compound & symmetry & lab value & method & calculated band gap [eV] \\
\hline
orthorhombic antiperovskite Sr$_3$SiO & - & band gap = 0.84 eV (powder, diffuse reflectance) & DFT-HSE06 & 0.76 \\
Sr2LuTaO6 & R-3 & - & DFT-HSE06 & 5.44 \\